| Compound | Symmetry | measured | Theory | Result |
|---|---|---|---|---|
| FePt | Pmma | FePt (P4/mmm): formation enthalpy -45.9 kJ/mol; FePt (P4/mmm): density 15.5 g/cm³ (equiatomic permanent-magnet alloy) | r²SCAN | energy above hull 41 meV/atom; cohesive energy 5.47 eV/atom; states at Fermi level 0.52 per eV per atom; unenhanced Sommerfeld coefficient 2.46 mJ/(mol K²); density 14.88 g/cm³; formation energy with spin-orbit coupling -0.286 eV/atom |
| intermetallic Y2Cu | C2/m, no. 12 | - | r²SCAN | energy above hull 21 meV/atom; cohesive energy 4.19 eV/atom; states at Fermi level 0.81 per eV per atom; unenhanced Sommerfeld coefficient 5.73 mJ/(mol K²); density 5.21 g/cm³ |
| Co2MnGa | P4/mmm | Co2MnGa (Fm-3m): Sommerfeld coefficient 12.2 mJ/(mol K²) (below 20 K, from the heat capacity, on a single crystal) | r²SCAN | energy above hull 45 meV/atom; cohesive energy 4.06 eV/atom; states at Fermi level 0.66 per eV per atom; unenhanced Sommerfeld coefficient 6.20 mJ/(mol K²); density 8.75 g/cm³ |
| Ag2Au2Ge (silver gold germanide) | C2/m, no. 12 | - | r²SCAN | energy above hull 128 meV/atom; cohesive energy 3.23 eV/atom; states at Fermi level 0.26 per eV per atom; unenhanced Sommerfeld coefficient 3.10 mJ/(mol K²); density 12.79 g/cm³; formation energy with spin-orbit coupling 0.065 eV/atom |